Calculated properties

DFT (r2SCAN) run on MgAu3 (P63/mmc) finished: density = 14.76 g cm⁻³, formation energy ΔE_cp relative to the most competing phases = 6 meV/atom, energy of cohesion = 3.40 eV atom⁻¹, Fermi-level density of states = 0.26 per eV per atom
hybrid DFT (HSE06) run on KCl2 (R-3m) finished: computed smallest direct band-gap energy E_g,dir = 4.05 eV
the Bethe-Salpeter equation (on r2SCAN's bands) run on TiSiS4 (I-4) finished: S_1 exciton binding energy (BSE) = 0.434 eV, splitting between the lowest singlet and the lowest bright exciton = 0.000 meV, total oscillator strength density of the lowest-lying bright exciton = 0.24 per nm³, first bright exciton's oscillator strength in its most strongly absorbed polarisation = 0.4 per nm³, energy of the lowest singlet exciton relative to the lowest triplet = 80.0 meV
DFT (r2SCAN) run on Li2PdS2 (Immm) finished: computed minimum direct band gap = 1.525 eV
hybrid DFT (HSE06) run on TlBH4 (P42/nmc) finished: computed smallest direct band-gap energy E_g,dir = 4.57 eV
DFT-PBE run on 2H-SiC (P63mc), +3% biaxial strain in the (10-10) plane finished: cell volume per atom = 11.0 Å3/atom; vs experimental value: unstrained SiC (P63mc): volume = 10.34 Å³/atom (diffraction)
DFT (r2SCAN) run on Ag4CoScO4 (P2/m) finished: cell volume per atom = 12.5 Å3/atom
DD-r2SCANH with spin-orbit coupling run on Pb3Mg3HfO6(SO4)2 (P321) finished: computed band gap = 5.73 eV